MgAgAs-type LuAuSn
functional: PET-OMAD-S (machine-learned potential)
volume per atom: 23.6 Å^3/atom
expt.: volume = 23.58 Å³/atom (diffraction)

hexagonal NH₄NiCl₃ (P6₃, hexagonal)
functional: DFT (r2SCAN)
volume per atom: 13.9 Å^3/atom

Ti2NiRuBe4 (P4/mmm)
functional: DFT-PBE
volume per atom: 11.0 Å^3/atom

9R Li
functional: MEAM (force field)
volume per atom: 21.3 Å^3/atom
expt.: volume = 21.06 Å³/atom (20 K, diffraction)

hexagonal Na3Sb (P63/mmc), -1% biaxial strain in the (0001) plane
functional: DFT (LDA)
volume per atom: 26.8 Å^3/atom
expt.: unstrained Na3Sb (P63/mmc): volume = 29.48 Å³/atom (diffraction)

rhombohedral CaPb₃I₈ (R-3m, rhombohedral)
functional: r2SCAN+rVV10
volume per atom: 41.9 Å^3/atom

orthorhombic ordered Cd₀.₅Hg₀.₅Te (Pmn2₁, orthorhombic)
functional: PET-MAD-S 1.6 (machine-learned potential)
volume per atom: 35.4 Å^3/atom

tetragonal LiBGeO₄ (I-4, tetragonal)
functional: WC
volume per atom: 10.1 Å^3/atom
expt.: volume = 9.99 Å³/atom (diffraction)

hexagonal ordered Hf₀.₅Ti₀.₅ (P-6m2, hexagonal)
functional: DFT (r2SCAN)
volume per atom: 20.0 Å^3/atom

low cristobalite (SiO₂)
functional: DFT (r2SCAN)
volume per atom: 14.3 Å^3/atom
expt.: volume = 14.27 Å³/atom (diffraction)

orthorhombic Fe₂Ni₃ (Immm, orthorhombic)
functional: MACE-MPA-0 (machine-learned potential)
volume per atom: 11.3 Å^3/atom

hexagonal Li₂ZnSi (P6₃/mmc, hexagonal)
functional: DFT (r2SCAN)
volume per atom: 15.9 Å^3/atom
expt.: Li2ZnSi (P-3m1): volume = 16.06 Å³/atom (diffraction)

BiSn2S2Br3 (Cmcm)
functional: r2SCAN+rVV10
volume per atom: 27.7 Å^3/atom

hexagonal Sm₂O₃ (P6₃22, hexagonal)
functional: DFT (r2SCAN)
volume per atom: 16.7 Å^3/atom
expt.: Sm2O3 (C2/m): volume = 14.97 Å³/atom (diffraction)

CsIrGe (Cmcm)
functional: DFT (r2SCAN)
volume per atom: 37.5 Å^3/atom

LaAl (Pm-3m)
functional: DFT (r2SCAN)
volume per atom: 27.7 Å^3/atom

tetragonal CuZn₂GaTe₄ (I-4, tetragonal)
functional: r2SCAN+rVV10
volume per atom: 27.5 Å^3/atom

cubic CaCu₆O₈ (Fm-3m, cubic)
functional: DFT (r2SCAN)
volume per atom: 12.8 Å^3/atom

tetragonal MgAl₂SnAs₄ (I-4, tetragonal)
functional: DFT (r2SCAN)
volume per atom: 25.1 Å^3/atom

hexagonal Li₃Cl (P6₃/m, hexagonal)
functional: DFT (r2SCAN)
volume per atom: 28.0 Å^3/atom

NbCo3B2 (P6/mmm)
functional: DFT-PBE
volume per atom: 9.9 Å^3/atom

SnSiO4 (I-4)
functional: DFT-PBE
volume per atom: 18.3 Å^3/atom

nickeline (NiAs) (P6₃/mmc, hexagonal), (11-20) in-plane biaxial strain of -1%
functional: DFT (LDA)
volume per atom: 13.4 Å^3/atom
expt.: unstrained NiAs (P63/mmc): volume = 14.07 Å³/atom (diffraction)

monoclinic Gd₂NiSi₂ (C2/m, monoclinic)
functional: DFT-PBE
volume per atom: 19.4 Å^3/atom

KCoFeF7 (Imma)
functional: r2SCAN+U
volume per atom: 15.3 Å^3/atom

cubic CsCoMoCl₆ (F-43m, cubic)
functional: r2SCAN+U
volume per atom: 27.3 Å^3/atom

tetragonal KBaRuH₇ (P-42₁m, tetragonal)
functional: DFT-PBEsol
volume per atom: 13.8 Å^3/atom

Hf2PdCu (Fm-3m)
functional: DFT-PBE
volume per atom: 17.8 Å^3/atom

orthorhombic CuZnGeO₄ (Pccm, orthorhombic)
functional: DFT (r2SCAN)
volume per atom: 12.7 Å^3/atom

Mn2FeZnC (P4/mmm)
functional: DFT (r2SCAN)
volume per atom: 11.9 Å^3/atom

monoclinic ZnIn₂Se₂S₂ (C2, monoclinic)
functional: optB86b-vdW
volume per atom: 25.4 Å^3/atom

α-GeTe, (0001) in-plane biaxial strain of -1%
functional: DFT-PBE
volume per atom: 28.2 Å^3/atom
expt.: unstrained GeTe (Fm-3m): volume = 27.27 Å³/atom (diffraction)